| crystal | space group | case | functional | result | experiment |
|---|---|---|---|---|---|
| NaGa2(N3)N2 | Cmc21 | - | r2SCAN, on the structure from r2SCAN, of the electrons alone, at long wavelengths | r2SCAN refractive index 1.946; optical birefringence from the r2SCAN functional 0.160 | - |
| Y2MgRh2 | C2/c | - | DFT (r2SCAN) | imaginary part of the interband dielectric function at 0.5 eV 54; imaginary part of the interband dielectric function at 0.75 eV 42; imaginary part of the interband dielectric function at 1 eV 31; imaginary part of the interband dielectric function at 1.25 eV 25; imaginary part of the interband dielectric function at 1.5 eV 22; imaginary part of the interband dielectric function at 2 eV 18 | - |
| KNpSn₂Cl₈ | #2 | - | r2SCAN+rVV10 | effective hole mass along a direction tilted 22° from the normal to the b–c plane 27 mₑ; effective mass of holes in a direction inclined at 20° to [110] 34 mₑ | - |
| D022 TaPd3 | I4/mmm | -1.5% biaxial strain in the (001) plane | WC | cell volume per atom 15 A^3/atom | unstrained TaPd3 (I4/mmm): volume = 15.01 Å³/atom (diffraction) |
| Mn₅V(PO₄)₆ | #1 | - | r2SCAN+U | main component Vzz of the EFG tensor at V -10.6 ×10²¹ V/m²; quadrupole asymmetry parameter for vanadium 0.24; modulus of the vanadium nuclear quadrupole coupling e²Qq/h 13.3 MHz; V NQR frequency ν_NQR (highest line) 2.84 MHz | - |
| ordered BaS₀.₅Te₀.₅ | #59 | - | DFT (r2SCAN) | theoretical VBM–CBM gap 2.0 eV | - |
| CuTa₃O₈ | #15 | - | r2SCANh | heat of formation -2.8 eV/atom | - |
| ordered Mg₀.₅Cd₀.₅SiP₂ | #82 | T/K = 600 | DFT (r2SCAN) | median mean free path of heat carriers 120 nm; median group velocity of heat-carrying phonons 3.1 km s⁻¹; median τph (heat carriers) 31 ps | - |